DFT results

| Crystal | Space group | System | measured | Method | Remark | Result |
|---|---|---|---|---|---|---|
| cubic Ca3BaO4 | Pm-3m, no. 221 | - | - | r2SCAN meta-GGA | - | ρ 4.152 g cm⁻³; mean distance to the closest neighbouring atom 2.524 Å; lattice parameter along the a axis 5.048 Å; mean Ca–neighbor distance (6 nearest neighbors) 2.524 Å |
| rhombohedral InAl4CuO8 | R3m, no. 160 | cell parameters taken from CuAl4GaO8 | - | HSEsol | - | lowest zone-center optical phonon frequency (negative if imaginary) 108.1 cm^-1 |
| rhombohedral PtPdLa2 | R-3m, no. 166 | - | - | r2SCAN meta-GGA | - | E_form -1.02 eV per atom |
| HfB2(10-11)/MgRh2O4(110) junction | - | - | - | r2SCAN+rVV10 | this method failed a lab check: work of separation | work of separation 4.28 J m⁻² |
| orthorhombic Zn3RhSr4 | Pmm2, no. 25 | - | - | r2SCAN meta-GGA | - | room-temperature resistivity 43.0 uOhm cm |
| orthorhombic VTiMg14O16 | Pmmm, no. 47 | - | - | r2SCAN+U | - | largest magnetic moment from the spin density integrated over an atomic sphere 2.18 μB |
| monoclinic Ti6LaO12 | C2/m, no. 12 | - | - | HSE06 hybrid DFT | - | ρ 4.68 g cm⁻³; E_hull (compound itself excluded from the hull) 71 meV/atom |
| NASICON-type RbZr2As3O12 | - | - | - | r2SCAN meta-GGA | - | Pugh's ductility index (B/G) 2.60; P-wave velocity VP 6.31 km/s; shear-wave speed cs 3.18 km/s; mean sound velocity vm 3.57 km/s; characteristic Debye temperature Θ 417 K; minimum lattice thermal conductivity 1.1 W/m·K |
| tetragonal IrRh3Y2P4 | P-4m2, no. 115 | - | - | r2SCAN meta-GGA | - | density of states at the Fermi level 0.38 per eV per atom |
| Ti6WO12 | R-3 | - | - | PET-OMat-S (machine-learned potential) | - | mean atomic volume 10.7 Å³/atom |
| Ti2ZrC3 | Immm | - | - | DFT (PBEsol) | - | E_form -0.86 eV per atom |
| Hf2MnCo | P4/mmm | (100) surface, ending in half a plane of Hf over MnCo | - | r2SCAN meta-GGA | - | on-site magnetic moment μ of the outermost Co atoms 0.96 μB |
| orthorhombic AlLa4SbN | Cmcm, no. 63 | - | - | r2SCAN+rVV10 | - | D(EF) with spin-orbit interaction 0.69 per eV per atom |
| tetragonal Pd2DySi2 | I4/mmm, no. 139 | - | - | r2SCAN meta-GGA | - | λe-ph 0.39; share of the total EPC constant due to the three lowest-frequency phonon branches 33 %; Tc (superconducting, no 4f moments) 0.24 K; SC transition temperature including gap anisotropy in the absence of 4f moments 0.29 K; McMillan superconducting critical temperature in the absence of 4f moments 0.29 K; superconducting transition temperature from the Allen–Dynes equation without 4f moments 0.29 K |
| triclinic Sc6CuI10 | P-1, no. 2 | - | - | r2SCAN+rVV10 | - | plasma energy ħω_p 1.19 eV; Fermi velocity vF (rms) 1.83 ×10⁵ m/s; ρλ 66.5 ×10⁻¹⁶ Ω m²; min. plasma freq. 0.89 eV; max. plasma freq. 1.39 eV; ρλ along the most favorable axis 49.1 ×10⁻¹⁶ Ω m² |
| triclinic C30H18F4 | P-1, no. 2 | - | - | r2SCAN+rVV10 | - | mh* (2° from a*) 3.2 m0; hole effective mass at 15° from [011] 18 m0 |
| orthorhombic Ti2CaO5 | Pbam, no. 55 | Ti_Ca | - | DD-RSH-CAM | further charges may be stable | transition level ε(2+/3+) measured from the VBM 2.07 eV; transition level ε(2+/3+) measured down from the CBM 3.46 eV; transition level ε(+/2+) measured from the VBM 3.72 eV |
| monoclinic Zn2CdSeS2 | Cc, no. 9 | - | - | HSE06 hybrid DFT | - | calculated Eg 2.44 eV |
| tetragonal CdHg2MgS4 | I-42m, no. 121 | - | - | HSE06 hybrid DFT | - | calculated smallest direct gap 1.73 eV |
| monoclinic Au11NiBa | C2/m, no. 12 | - | - | r2SCAN meta-GGA | - | mean atomic volume 19.1 Å³/atom |
| cubic Am4Al6PoO12 | I-43m, no. 217 | - | - | r2SCAN meta-GGA | - | density of states at the Fermi level 0.026 per eV per atom |
| orthorhombic AlZn2CaSi | Imm2, no. 44 | - | - | r2SCAN meta-GGA | - | ħω_p 4.8 eV; Fermi velocity vF (rms) 0.88 ×10⁶ m/s; logarithmic average phonon frequency ω_log 20 meV; root-mean-square phonon energy ħω_2 weighted by electron–phonon coupling 25 meV; λ⟨ω²⟩ 170 meV²; λ-weighted median phonon energy 20 meV |
| tetragonal cerium oxychloride | P4/nmm, no. 129 | - | formation enthalpy -1002 kJ/mol, or -3.463 eV/atom (powder, average of published experimental values) | r2SCAN+U | - | E_form -3.51 eV per atom |
| triclinic C4H20N18O2 | P-1, no. 2 | - | - | r2SCAN+rVV10 shifted to the HSE06 gap | - | RI (long-wavelength limit) 1.67; high-frequency dielectric constant 2.79; refractive index at 589 nm 1.69; optical anisotropy Δn in the long-wavelength limit 0.307; birefringence at 589 nm 0.328; reciprocal dispersive power 42 |